Simulation summary

formula & symmetry & case & expt. & theory & magnetic moment per atom [Bohr magnetons per atom] \\
\hline
Mo2InGaO8 & Imm2 & - & - & PBEsol & 0.15 \\
Mg2FeWO6 & P1 & - & - & r²SCAN+U & 0.00 \\
Ba2La2CoTe2O12 & R-3 & - & saturation moment per atom 0.1105 μB (powder, in a saturating field, 1.3 K, pulsed-field magnetisation) & HSE06 & 0.16 \\
Au2CoSn & F-43m & - & - & optB88-vdW+SOC & 0.27 \\
Co4Pd3 & C2/m & spins ferromagnetic & - & r2SCAN & 1.22 \\
Zn2OTe & P-4m2 & - & - & r²SCAN+rVV10 & 0.00 \\
(110)-oriented Fe4Rh5Zn surface & P4/mmm & 4.2 Å thick film & - & HSEsol & 1.88 \\
ScNb3O6 & R-3c & - & - & HSE06 & 0.00 \\
Nb10Co2Pt3 & Pnnm & - & - & r2SCAN & 0.00 \\
Cr2Co3Cu & P4/mmm & - & - & PBEsol & 0.08 \\
Co2NiPtAl4 & Pmm2 & - & - & LDA & 0.04 \\
Mn2CoPt5 & Pbam & - & - & r2SCAN & 0.00 \\
BaMg4SnBi2 & R-3m & - & - & PBE0 & 0.00 \\
Fe4Al11 & P-1 & - & - & r2SCAN & 0.20 \\
TiTcSi & P-62m & - & - & LDA & 0.00 \\
wurtzite zinc telluride & - & - & - & HSE06+D3 & 0.00 \\
C4H12Br2CuN20 & P4nc & - & - & r²SCAN+D3(BJ)-ATM & 0.03 \\
In2Ga2ZnCuO8 & Pm & +2% uniaxial strain along [010], other dimensions held & - & HSE06 & 0.07 \\
C15H9BrMnN3O3 & P-1 & - & - & r²SCAN+rVV10 & 0.00 \\
orthorhombic triiron boride & - & - & - & r2SCAN & 1.79 \\
AgCu2SnF8 & C2/m & - & - & r²SCAN+U & 0.08 \\
Ca2ThNpAs4 & P2/m & - & - & r²SCAN+rVV10 & 0.00 \\
NiRhIr4 & P4/mmm & - & - & r2SCAN & 0.00 \\
Ba2AmSnO6 & Fm-3m & - & - & r2SCAN & 0.50 \\